Simulation summary

When the point defect Cl_{O} in pyrite-type tin(IV) oxide [Pa-3] (in the growth that favours it most) is calculated with r²SCAN with HSE06 band edges (remark: further charges may be stable), the defect formation energy ΔH_D,q (q = 0, E_F = E_V) is 2.47 eV.

When C18H15ClN4O2 [P-1] is calculated with r²SCAN+rVV10, the hole effective mass along a direction 11° from [11−1] is 6.8 mₑ and the hole effective mass along a direction 23° from [1−1−1] is 23 mₑ.

When BiEr2Te [R-3m] is calculated with DFT-PBEsol, the total magnetic moment per atom is 1.2 μB/atom.

We ran optB86b-vdW+SOC on MnRu2Bi [Fm-3m] and found that its density of states within about 0.2 eV of the Fermi energy is 0.756 states/eV per atom, its largest atomic spin magnetic moment is 3.500 Bohr magnetons and its largest magnitude of the atomic orbital moment μ_L is 0.045 Bohr magnetons.

When LuNa3Br6 [P-31c] is calculated with r²SCAN+rVV10, the volume is 30 Å3/atom.

When Cu3Te2 [P2_1/m] is calculated with DFT (r2SCAN), the mean imaginary dielectric constant ε₂ due to interband transitions at wavelengths of 800 to 2500 nm is 15.

When GaBeLiCl4 [P2_1/m] is calculated with r²SCAN+rVV10, the valence-band density-of-states effective mass is 1.8 mₑ, the effective density of states at the valence band edge at 300 K is 6.1e+19 cm⁻³ and the valence-band separation E_v1 − E_v2 is 0.03 eV.

When Na2ZnGe2Se6 [I4/mcm] is calculated with r²SCAN+rVV10, the ΔH_f is -0.7 eV atom⁻¹.

We ran DFT (r2SCAN) on Ga3In2Ag8 [P2/m] and found that its R(450 nm) is 76 %, its R(550 nm) is 76 %, its R(633 nm) is 77 % and its R(650 nm) is 77 %.

Experiment gives Gd7CoI12 (R-3) a volume of 36.61 Å³/atom (110 K, diffraction). When Gd7CoI12 [P1] is calculated with r²SCAN+rVV10, the volume is 37 Å3/atom.

We ran r²SCAN shifted to the HSE06 gap on SnRh2MgO6 [R3] and found that its long-wavelength index of refraction is 2.49, its electronic part of the relative permittivity (ε_el) is 6.22, its index of refraction n for 589 nm light is 2.67, its long-wavelength refractive-index anisotropy is 0.051, its birefringence at 589 nm is 0.074 and its constringence is 9.7.

We ran DFT (r2SCAN) on Fe2Mn [Cmcm] (+1.2% biaxial strain in the (100) plane) (remark: without LO-TO splitting) and found that its highest-frequency Γ mode without LO–TO splitting is 306 cm-1.